Simulation summary

Within r2SCAN, ThS2 (space group P4/nmm) is found to have an atomic volume of 23.1 A^3/atom. As measured, ThS2 (Pnma) has a volume of 22.25 Å³/atom (diffraction).

Within r2SCAN, Sr2Sn3 (space group P4/mbm) is found to have a density of states at the Fermi level with spin-orbit coupling of 0.47 per eV per atom.

Free carriers (electrons) in gallium monophosphide (GaP) was studied in r2SCAN with spin–orbit coupling, where its S at carrier concentration 1e+18 cm⁻³ and T = 900 K equals -694 μV K⁻¹, its S at carrier concentration 1e+19 cm⁻³ and T = 900 K equals -496 μV K⁻¹, its S at carrier concentration 1e+20 cm⁻³ and T = 900 K equals -304 μV K⁻¹ and its S at carrier concentration 1e+21 cm⁻³ and T = 900 K equals -147 μV K⁻¹.

orthorhombic Li₃Zr₈N₁₂ (space group Cmmm) was studied in r2SCAN, where its ρ_calc equals 5.41 g cm⁻³, its energy above the convex hull of competing phases equals 76 meV per atom, its E_coh equals 6.31 eV/atom and its N(EF) equals 0.28 per eV per atom.

Within r2SCAN+rVV10, Zn(0001) on HfO2(−111) (baddeleyite structure) (remark: this method failed a lab check: a work of adhesion's change between two substrates) is found to have a separation work of 0.65 J m⁻², a work of adhesion (capped at twice the metal surface energy) of 0.65 J m⁻² and a Young–Dupré contact angle of 82 degrees.

Within r2SCAN+rVV10, trigonal germanium(II) telluride (GeTe) (space group P3m1) is found to have a Ge-4s N(EF) per eV per Ge atom of 0.021, a Ge-4p N(EF) per eV per Ge atom of 0.092, a Te-5s N(EF) per eV per Te atom of 0.004 and a Te-5p N(EF) per eV per Te atom of 0.082.

Within HSE06, rhombohedral MnTi₃S₆ (space group R3̄) is found to have a computed direct band gap of 0.67 eV.

tetragonal Ta₄CoB (space group P4/mcc) was studied in r2SCAN, where its shear modulus μ equals 131 GPa, its elastic modulus equals 334 GPa, its ν equals 0.27, its ρ_calc equals 15.2 g cm⁻³, its bulk modulus equals 247 GPa and its universal anisotropy factor AU equals 0.12.

Gd2YTaO7 (space group Cmcm) was studied in r2SCAN, where its E_hull equals 17 meV per atom, its E_coh equals 7.28 eV/atom, its ρ_calc equals 7.77 g cm⁻³ and its ΔEf with SOC equals -3.642 eV/atom.

Within r2SCAN+rVV10, CaAg2HgCl6 (space group R3) is found to have an E_hull of 36 meV per atom, an E_coh of 3.05 eV/atom, a ρ_calc of 4.51 g cm⁻³ and a ΔEf with SOC of -1.323 eV/atom.

tetragonal HgZn₃Te₄ (space group I4̄2m) was studied in G0W0 from HSE06, where its min. Eg^dir (G0W0, HSE06 start) equals 1.89 eV and its excess of the smallest direct quasiparticle bandgap over the fundamental one in one-shot GW from HSE06 equals 0.00 eV.

Within HSE06, L12 AuNi₃ is found to have a near-Fermi-level density of states (DOS, window half-width ≈ 0.2 eV) of 0.627 states/eV per atom, a spin polarization near the Fermi level of -55.75 % and a largest on-site spin moment of 0.884 μ_B.

Within r2SCAN with HSE06 band edges, Co incorporated on the Nb sublattice in monoclinic lutetium orthoniobate (LuNbO₄) (space group P2/c) (remark: further charges may be stable) is found to have a donor level (+/0) above Ev of 1.05 eV, a donor level (+/0) below Ec of 3.92 eV, an acceptor level (0/−) above Ev of 1.71 eV, an acceptor level (0/−) below Ec of 3.27 eV, a double acceptor level (−/2−) above Ev of 2.41 eV and a double acceptor level (−/2−) below Ec of 2.56 eV.

the monoclinic YMg₃Rh(011) surface (space group P2₁/m) was studied in r2SCAN, where its specific surface energy equals 0.96 J m⁻².

Fe11O12 (space group P-1) (double counting: fixed, bands: pbesol, kelvin: 600) was studied in PBEsol+DMFT at 600 K with a fixed double counting, where its proportion of states on the magnetic ions at the poorer edge of the DMFT band gap, defined as 0 if the gap is absent or set by a broad band equals 0.00 %.

trigonal ZrNb₂ReS₈ (space group P3m1) (+1.6% (0001) biaxial strain) was studied in r2SCAN+D3(BJ), where its near-Fermi-level density of states (DOS, window half-width ≈ 0.4 eV) equals 0.436 states/eV per atom, its spin polarization near the Fermi level equals -23.14 %, its largest on-site spin moment equals 0.474 μ_B, its elastic strain energy equals 7.607 meV per atom and its average in-plane stress (σxx + σyy)/2 (tensile > 0) equals 3.735 GPa.

Sc3IrGa5 (space group P-62m) was studied in r2SCAN, where its ⟨V_Bader⟩(Sc) equals 11.6 Å^3, its ⟨V_Bader⟩(Ir) equals 24.6 Å^3 and its ⟨V_Bader⟩(Ga) equals 19.4 Å^3.

Within PBEsol, monoclinic ZnGa₂S₂Te₂ (space group C2) is found to have a lowest zone-centre optic mode frequency (negative when imaginary) of 65.00 cm-1.

hexagonal FePt₃O₈ (space group P6₃mc) (for T = 600 K) was studied in r2SCAN, where its median mean free path (MFP) of heat-conducting phonons equals 52 nm, its median vg of heat-carrying phonons equals 2.8 km s⁻¹ and its median relaxation time of heat-carrying phonons equals 14 ps.

Within rMS-RPBEl, Pb2CdSnSe4 (space group Cmmm) (remark: doubtful: it includes the strain energy of another functional's geometry) is found to have an E_form of -0.39 eV/atom.

Ba2MgAsP (space group Cmc21) was studied in r2SCAN+rVV10, where its average on-site force constant of Ba equals 72 N/m, its average on-site force constant of Mg equals 73 N/m, its average on-site force constant of As equals 78 N/m and its average on-site force constant of P equals 86 N/m.

Within r2SCAN, tetragonal RhSb₂O₆ (space group P4₂/mnm) is found to have an interband part of Im ε(ω) at a photon energy of 0.5 eV of 6.4, an interband part of Im ε(ω) at a photon energy of 0.75 eV of 11, an interband part of Im ε(ω) at a photon energy of 1 eV of 7.8, an interband part of Im ε(ω) at a photon energy of 1.25 eV of 3.5, an interband part of Im ε(ω) at a photon energy of 1.5 eV of 3.3 and an interband part of Im ε(ω) at a photon energy of 2 eV of 2.9.

hexagonal Ba₄IrCuZn₂ (space group P6̄m2) was studied in r2SCAN+rVV10, where its computed bandgap energy equals 0.00 eV.

Sr2AuBi (space group Fm-3m) was studied in r2SCAN+rVV10 shifted to the HSE06 gap, where its α_direct at λ = 589 nm equals 65 per μm and its photovoltaic efficiency limit of a 0.5 μm film from direct optical transitions equals 18.5 %.

orthorhombic PaU₂S₆ (space group Immm) was studied in r2SCAN, where its μ_0M_s equals 0.28 T and its spin polarization at the Fermi level equals 100 %.

Within PBEsol, trigonal LiNaHgF₆ (space group P312) is found to have a lowest zone-centre optic mode frequency (negative when imaginary) of -167.6 cm-1.

rhombohedral NaCdF₃ (space group R3c) was studied in HSE06, where its computed direct band gap equals 5.59 eV and its computed band-gap energy (incl. SOC) equals 5.57 eV.

Within AMSET without the carriers' screening of phonons (r2SCAN's bands fitted to HSE06's, with spin-orbit coupling), monoclinic BaSn₅S₆ (space group P2₁) (temperature: 600, bands: hse06, carriers: holes, doping: 19) is found to have a hole mobility at 600 K (AMSET) of 3 cm²/Vs, an AMSET hole mobility along the second-best axis at 600 K of 3 cm²/Vs, a polar optical phonon (POP) fraction of intrinsic hole scattering at 600 K of 94 %, an inverse hole lifetime due to polar phonons in the impurity-free crystal at 600 K of 295.1 per ps, an AMSET carrier mobility at a p-type doping level of 10¹⁹ cm⁻³ and T = 600 K of 3 cm²/Vs and a hole conductivity σp from AMSET (10¹⁹ holes/cm³, 600 K) of 5 S/cm.

Within r2SCAN+rVV10, C13H10Ag3As2NO5 (space group P-1) is found to have a number of electrons in occupied 4d states per Ag atom of 9.8, an Ag 4d-band center vs. VBM (occupied states) of -2.33 eV, a number of electrons in occupied 2p states per C atom of 2.9, a C 2p-band center vs. VBM (occupied states) of -5.25 eV, a number of electrons in occupied 4s states per As atom of 0.7 and an As 4s-band center vs. VBM (occupied states) of -10.46 eV.

Within r2SCAN, monoclinic Zn₃Fe₂SiS₈ (space group Pc) is found to have an E_form of -0.74 eV/atom.

Within HSE06, the complex formed by In incorporated on the Ga sublattice and interstitial H in gallium mononitride (GaN) is found to have a pair binding energy (isolated defects minus complex) for In_Ga⁰ + Hᵢ⁺ -> (In_Ga–Hᵢ)⁺ of 0.15 eV and a pair binding energy (isolated defects minus complex) for In_Ga⁰ + Hᵢ⁻ -> (In_Ga–Hᵢ)⁻ of 0.16 eV.

tetragonal NaCa₂PO (space group P4/mmm) was studied in PBEsol, where its hole effective mass mh* harmonically averaged over directions equals 0.224 mₑ, its G_VRH equals 50.73 GPa, its E_Hill equals 121.0 GPa, its second-order elastic constant C11 equals 145.9 GPa and its second-order elastic constant C12 equals 40.15 GPa.